DFT (LDA) gives ε-InSe (P-6m2) (-1.6% biaxial strain in the (0001) plane) a theoretical band gap of 0.36 eV. In the lab, unstrained InSe (P-6m2) shows a band gap of 1.31 eV (4 K, near-band-edge photoluminescence peak).

hybrid DFT (HSE06) gives WO3 (I41md) a theoretical band gap of 4.52 eV. Experimentally, WO3 (P21/c) has a band gap of 2.7 eV (indirect).